DFT results

Calculations on Cd(HCO2)(OH) in Pmn21, no. 31 with HSE yield a calculated min. direct gap of 4.88 eV.
Calculations on F6LiRb2Sc in Fm-3m, no. 225 with HSE yield a calculated min. direct gap of 9.39 eV.
With r²SCAN, we obtain for Br6Na2Zr in P21/c, no. 14 a volumetric mass density of 3.79 g/cm3, an E_compound − E_competing phases of -11 meV atom⁻¹ and a crystal binding energy relative to isolated atoms of 3.47 eV per atom.
Calculations on Br4Hf3S2Te2 in P2/m, no. 10 with HSE yield a calculated band gap Eg of 0.54 eV.
With r²SCAN+rVV10, we obtain for Rh3Si2Y in P6/mmm, no. 191 a transport spin polarization (negative if minority spins dominate) of 0.0 %, a vF (rms) of 7.70 10⁵ m/s, a smallest principal value of the plasma frequency tensor of 2.88 eV, a ρ × λ of 17.2 10⁻¹⁶ Ω m², a ρλ along the best axis of 8.2 10⁻¹⁶ Ω m² and a product of bulk resistivity and mean free path along the least favourable axis of 38.8 10⁻¹⁶ Ω m².
Calculations on sodium azide in R-3m, no. 166 (uniaxial [11-20] strain of +1%) with GGA-PBEsol (remark: without LO-TO splitting) yield a maximum zone-center phonon frequency (no LO-TO splitting) of 2248 cm^-1.
Calculations on antimony trichloride in P63/mmc, no. 194 with r²SCAN+D4 yield a V/N of 32.5 Å3/atom.
Calculations on In2S6Zn3 in P3m1, no. 156 with r²SCAN yield a total magnetic moment per atom of 0.00 μB per atom.
With r²SCAN, we obtain for half-Heusler AlLiSi an ω_max(Γ) without LO-TO splitting of 375 cm^-1, a min. optical phonon freq. of 355 cm^-1 and a phonon ω_rms of 298 cm^-1.
With PET-OMat-S (machine-learned potential), we obtain for Cd7Se8Zn in P3m1, no. 156 an E_f of -0.62 eV per atom.
With rev-vdW-DF2, we obtain for C3TiZr2 in P-3m1, no. 164 a V/N of 12.1 Å3/atom.
Calculations on dichlorine tetroxide in P212121, no. 19 with r²SCAN+D4 yield a calculated min. direct gap of 3.62 eV.
Calculations on B6Ni3Pt6Sr2 in P6/mmm, no. 191 with r²SCAN yield an E_f of -0.41 eV per atom.
With r²SCAN, we obtain for Co2TiZn in Fm-3m, no. 225 an E_f of -0.29 eV per atom.
Calculations on CsGaO6Ti2 in Immm, no. 71 with r²SCAN+rVV10 yield a volumetric mass density of 4.57 g/cm3, an E_compound − E_competing phases of 20 meV atom⁻¹ and a crystal binding energy relative to isolated atoms of 5.96 eV per atom.
Calculations on Ca3Na2S4 in R-3m, no. 166 with r²SCAN yield a total magnetic moment per atom of 0.00 μB per atom.
With LDA, we obtain for hexagonal lanthanum chloride in P63/m, no. 176 ((0001) biaxial strain, ε = -3%) a calculated minimum direct band gap of 4.545 eV. Experimentally, unstrained LaCl3 (P63/m) has an optical gap of 6.53 eV (10 K, luminescence excitation spectrum).
With r²SCAN, we obtain for Li2MgS4Sn in P2/m, no. 10 a volumetric mass density of 3.28 g/cm3, an E_compound − E_competing phases of 32 meV atom⁻¹ and a crystal binding energy relative to isolated atoms of 3.68 eV per atom.
With RPBE, we obtain for the PPd4PtSn(112) surface in P4/mmm, no. 123 a *CH3 adsorption energy ΔE from RPBE of 0.76 eV.
Calculations on P2S6Th in P42/m, no. 84 with r²SCAN+rVV10 yield a bulk elastic modulus of 24 GPa.
With r²SCAN, we obtain for NaIrIn4 in Cmme (no spin) a volumetric mass density of 7.82 g/cm3, a crystal binding energy relative to isolated atoms of 3.10 eV per atom and a total DOS at the Fermi energy of 0.395 per eV per atom.
Calculations on chromium niobate in Cmmm, no. 65 with r²SCAN+U+rVV10 yield a maximum local magnetic moment of 2.43 μ_B, a magnetisation μ0M of 0.00 T and an energy of the lowest non-ferromagnetic order relative to the ferromagnetic state of -8 meV per magnetic atom.
With PBE+U, we obtain for GeO5VY in P-1, no. 2 an a-axis lattice constant of 5.454 Å, a cell parameter along the b axis of 5.804 Å and a c of 7.122 Å.
Calculations on diniobium carbide in P-3m1, no. 164 with SevenNet-0 (machine-learned potential) yield a Voigt–Reuss–Hill shear modulus of 60.22 GPa, a VRH-averaged elastic modulus E of 165.0 GPa, a c11 of 322.2 GPa, a c12 of 150.7 GPa, a c13 of 159.9 GPa and a c33 of 323.5 GPa.
With r²SCAN, we obtain for Ni2ZnZr in P63/mmc, no. 194 a r2SCAN square-wire resistivity ρ (w = 8 nm, T = 300 K) of 32.0 micro-ohm cm.
Calculations on NiP4Si3 in I-42m, no. 121 ((001) biaxial strain, ε = +1%) with PET-MAD-S 1.6+D3(BJ) (machine-learned potential) yield a strain energy of 1.378 meV atom⁻¹ and an average in-plane stress (tensile positive) of 1.278 GPa.
Calculations on hcp magnesium in P63/mmc, no. 194 with GGA-PBE yield a V/N of 22.9 Å3/atom. Experiment gives Mg (P63/mmc) a volume of 23.24 Å³/atom (diffraction).
With r²SCAN+rVV10, we obtain for AgBiHgI6 in C2, no. 5 an E_f of -0.39 eV per atom.
Calculations on C2CaN2Ni in P63/mmc, no. 194 with r²SCAN+rVV10 yield a total magnetic moment per atom of 0.00 μB per atom.
With isotropic Eliashberg theory in PBEsol, we obtain for YMgTl2 in Fm-3m an isotropic Eliashberg Tc of 2.7 K.
With r²SCAN, we obtain for PdSeS in P213 (wavelength: 633, thickness: 10) a b* of -5, a chroma C* of 9, a flat-surface absorptance averaged over the solar spectrum of 47 %, a daylight transmission through a film of thickness 10 nm of 36 % and an energy width of the hyperbolic regime of 0.00 eV.
With SevenNet-0 (machine-learned potential), we obtain for AlB2-type LuB2 in P6/mmm an E_f of -0.73 eV per atom.